compound & space group & system & functional & remark & result & expt. \\
\hline
Ca$_{4}$MnTa$_{3}$N$_{8}$ & R$\bar{3}$m & - & DFT (r2SCAN) & - & Mn local moment 3.94 μB & - \\
pyrochlore-type scandium disilicate & - & native silicon interstitial, Δμ at the growth limit of lowest defect ΔH$_{f}$ & r²SCAN with HSE06 band edges & further charges may be stable & defect formation energy of the +4 charge state for E$_{F}$ at the valence band edge -8.00 eV; defect formation energy of the +3 charge state for E$_{F}$ at the valence band edge -3.30 eV; defect formation energy of the +1 charge state for E$_{F}$ at the valence band edge 4.97 eV; defect formation energy of the 0 charge state for E$_{F}$ at the valence band edge 9.39 eV & - \\
monoclinic AgSeO3 & P21/m, #11 & - & AM05 & - & calculated direct gap E$_{g}$,dir 0.740 eV & - \\
Cu$_{2}$Au$_{6}$Ge & C2/m & - & DFT (r2SCAN) & - & ε$_{2}$ at 3 eV excluding the intraband (Drude) term 9.0; ε$_{2}$ at 5 eV excluding the intraband (Drude) term 5.5 & - \\
scheelite-type barium molybdate & - & - & PBEsol, Reuss's bound at 300 K & - & Reuss lower bound on the bulk modulus at T = 300 K from GGA-PBEsol 59.2 GPa & bulk modulus 56 GPa (scheelite, high-pressure synchrotron powder X-ray diffraction) \\
PuOCl$_{4}$ & I4/m & - & r²SCAN+rVV10 & - & hull distance 191 meV atom⁻¹; cohesive energy per atom 3.65 eV/atom; crystallographic density D$_{x}$ 4.36 g/cc & - \\
Cs2IrBr4Cl2 & I4/mmm & at 300 K & r²SCAN+rVV10 & - & median free path ℓ of the phonons that carry heat 10 nm; thermal-conductivity-weighted median phonon group velocity 1.2 km s⁻¹; median lifetime of heat-carrying phonons 7.9 ps & - \\
gadolinium polonide & P$\bar{6}$m2 & - & r²SCAN+rVV10 & - & main component V$_{zz}$ of the EFG tensor at Gd -2.77 ×10²¹ V/m²; EFG asymmetry parameter η at the Gd site 0.00; absolute value of the nuclear quadrupole coupling constant of gadolinium 85.1 MHz; frequency of the uppermost Gd NQR line 42.5 MHz; main component V$_{zz}$ of the EFG tensor at Po 11.0 ×10²¹ V/m²; EFG asymmetry parameter η at the Po site 0.00 & - \\
Ca$_{2}$PtGa$_{10}$ & I4/mmm & - & DFT (r2SCAN) & - & mean ε2 over 800–2500 nm (interband only, no Drude term) 33 & - \\
indium niobate & P2/c & tungsten atom occupying a niobium lattice site & DD-RSH-CAM & - & E(2-/3-) - E$_{VBM}$ 5.89 eV; E$_{CBM}$ - E(2-/3-) 0.06 eV & - \\
MgZn$_{3}$Se$_{4}$ & P$\bar{4}$3m & hole transport & HSE06+SOC & - & S (300 K, doping 1e+18 cm⁻³) 518 μV/K; S (300 K, doping 1e+19 cm⁻³) 322 μV/K; S (300 K, doping 1e+20 cm⁻³) 146 μV/K; S (300 K, doping 1e+21 cm⁻³) 48 μV/K & - \\
C28H22Ag2Cl2O8 & P-1 & - & r²SCAN+rVV10 shifted to the HSE06 gap & - & n (λ = 589 nm, E at 44° to c) 1.81; real part of the refractive index at 589 nm with the electric field 41° off the a axis 2.00; refractive index for 589 nm light polarised at an angle of 39° to the b-axis 2.62 & - \\